{"formula": "Ti7NbN8", "sg": "Fm-3m", "xc": "r2SCAN meta-GGA", "α_V/3 at room temperature [×10⁻⁶ K⁻¹]": 7.6, "mean CLTE, 300 K to 1000 K [×10⁻⁶ K⁻¹]": 9.2, "mean linear CTE at room temperature (full QHA) [×10⁻⁶ K⁻¹]": 7.9, "electronic contribution to the CTE [×10⁻⁶ K⁻¹]": 0.1, "Grüneisen parameter γ at room temperature": 2.04, "(∂P/∂T)_V at room temperature [MPa/K]": 6.6}
{"formula": "Cr2(CN2)3", "sg": "R-3c", "xc": "r2SCAN meta-GGA", "α_V/3 at room temperature [×10⁻⁶ K⁻¹]": 4.7, "mean CLTE, 300 K to 1000 K [×10⁻⁶ K⁻¹]": 5.9, "mean linear CTE at room temperature (full QHA) [×10⁻⁶ K⁻¹]": 4.7, "Grüneisen parameter γ at room temperature": 0.54, "(∂P/∂T)_V at room temperature [MPa/K]": 1.2, "zero-point volume expansion [% of volume]": 0.76}
{"formula": "WGe2 (tungsten digermanide)", "sg": "#62", "xc": "r2SCAN meta-GGA", "α_V/3 at room temperature [×10⁻⁶ K⁻¹]": 7.3, "mean CLTE, 300 K to 1000 K [×10⁻⁶ K⁻¹]": 7.7, "mean linear CTE at room temperature (full QHA) [×10⁻⁶ K⁻¹]": 7.6, "Grüneisen parameter γ at room temperature": 1.61, "(∂P/∂T)_V at room temperature [MPa/K]": 4.0, "zero-point volume expansion [% of volume]": 0.32}
{"formula": "BiTaO4", "sg": "Pnna", "xc": "r2SCAN meta-GGA", "α_V/3 at room temperature [×10⁻⁶ K⁻¹]": 3.4, "mean CLTE, 300 K to 1000 K [×10⁻⁶ K⁻¹]": 4.2, "mean linear CTE at room temperature (full QHA) [×10⁻⁶ K⁻¹]": 3.4, "Grüneisen parameter γ at room temperature": 0.44, "(∂P/∂T)_V at room temperature [MPa/K]": 1.0, "zero-point volume expansion [% of volume]": 0.39}
{"formula": "Ti2AlC MAX phase", "xc": "r2SCAN meta-GGA", "α_V/3 at room temperature [×10⁻⁶ K⁻¹]": 6.8, "mean CLTE, 300 K to 1000 K [×10⁻⁶ K⁻¹]": 7.9, "mean linear CTE at room temperature (full QHA) [×10⁻⁶ K⁻¹]": 7.0, "Grüneisen parameter γ at room temperature": 1.25, "(∂P/∂T)_V at room temperature [MPa/K]": 2.9, "zero-point volume expansion [% of volume]": 0.61, "measured": "linear thermal expansion coefficient 8.2 10⁻⁶/K (polycrystal, 298 to 1573 K, dilatometry)"}
{"formula": "beta-V3S", "xc": "r2SCAN meta-GGA", "α_V/3 at room temperature [×10⁻⁶ K⁻¹]": 8.2, "mean CLTE, 300 K to 1000 K [×10⁻⁶ K⁻¹]": 9.2, "mean linear CTE at room temperature (full QHA) [×10⁻⁶ K⁻¹]": 8.5, "electronic contribution to the CTE [×10⁻⁶ K⁻¹]": 0.1, "Grüneisen parameter γ at room temperature": 1.74, "(∂P/∂T)_V at room temperature [MPa/K]": 5.1}
{"formula": "CuAlSeS", "sg": "Cc", "xc": "r2SCAN meta-GGA", "α_V/3 at room temperature [×10⁻⁶ K⁻¹]": 8.7, "mean CLTE, 300 K to 1000 K [×10⁻⁶ K⁻¹]": 9.5, "mean linear CTE at room temperature (full QHA) [×10⁻⁶ K⁻¹]": 9.0, "Grüneisen parameter γ at room temperature": 1.09, "(∂P/∂T)_V at room temperature [MPa/K]": 2.0, "zero-point volume expansion [% of volume]": 0.55}
{"formula": "B33 HfPt", "sg": "#63", "xc": "r2SCAN meta-GGA", "α_V/3 at room temperature [×10⁻⁶ K⁻¹]": 7.9, "mean CLTE, 300 K to 1000 K [×10⁻⁶ K⁻¹]": 8.1, "mean linear CTE at room temperature (full QHA) [×10⁻⁶ K⁻¹]": 8.3, "electronic contribution to the CTE [×10⁻⁶ K⁻¹]": 0.1, "Grüneisen parameter γ at room temperature": 1.99, "(∂P/∂T)_V at room temperature [MPa/K]": 4.4}